Calculated properties

- SnLa₆P₂Se₃ (space group C2/m): r2SCAN+rVV10 cell volume per atom 29 Å3/atom
- MoO2 (space group Pa-3): SCAN+rVV10 cell volume per atom 10 Å3/atom [expt.: MoO2 (P21/c): volume = 10.83 Å³/atom (diffraction)]
- IrNi5 (space group P-62m), at 8 GPa: SevenNet-l3i5 (machine-learned potential) cell volume per atom 11 Å3/atom
- In3PS3 (space group Pmn21): r2SCAN meta-GGA cell volume per atom 27 Å3/atom
- AgRhZr₄ (space group Cmmm): r2SCAN meta-GGA cell volume per atom 20 Å3/atom
- Ag₅YAs (space group P4/mmm): r2SCAN meta-GGA cell volume per atom 21 Å3/atom
- InNi₄La₂Si₃ (space group P4̄m2): r2SCAN meta-GGA cell volume per atom 17 Å3/atom
- Al₂PdIr₂MnTi₂ (space group P4̄m2), under biaxial strain of +0.8% in the (001) plane: r2SCAN meta-GGA cell volume per atom 14 Å3/atom
- BiAuRb₂ (space group Cmcm): r2SCAN+SOC cell volume per atom 40 Å3/atom
- ZnPt₃CaSr (space group R3m), at 5 GPa: DFT (PBEsol) cell volume per atom 18 Å3/atom
- AlScCu₂O₄ (space group P3): r2SCAN meta-GGA cell volume per atom 11 Å3/atom
- Al₃NiCoRu (space group P4mm), under biaxial strain of -2% in the (110) plane: DFT (PBEsol) cell volume per atom 12 Å3/atom
- ordered Ga₀.₂₅Al₀.₇₅P₀.₂₅As₀.₇₅ (space group Cm): r2SCAN+D3(BJ) cell volume per atom 22 Å3/atom
- YAB (YAl₃B₄O₁₂): vdW-DF2 cell volume per atom 10 Å3/atom [expt.: volume = 9.03 Å³/atom (diffraction)]
- ScBiTeO₆ (space group P3̄1c): r2SCAN meta-GGA cell volume per atom 14 Å3/atom
- RuMoNb₂ (space group Fm3̄m): DFT-LDA cell volume per atom 15 Å3/atom
- PbICl (space group Pnma): rev-vdW-DF2 cell volume per atom 30 Å3/atom
- GaIrBa (space group P6₃/mmc): r2SCAN meta-GGA cell volume per atom 26 Å3/atom
- Pb₂Tl₂Te₃ (space group C2/m): r2SCAN+rVV10 cell volume per atom 35 Å3/atom
- BaCuIrO5 (space group C2/c): r2SCAN+U cell volume per atom 14 Å3/atom
- InAuNiPd (space group Pmmm), under biaxial strain of -1% in the (001) plane: HSE03 cell volume per atom 15 Å3/atom
- CaMn4Sn6 (space group I-42m): r2SCAN meta-GGA cell volume per atom 22 Å3/atom
- AuCs₅S₂Se (space group P4/mmm): r2SCAN meta-GGA cell volume per atom 53 Å3/atom
- ordered CsIn₀.₅Al₀.₅O₂ (space group I4̄): HSE06 hybrid DFT cell volume per atom 19 Å3/atom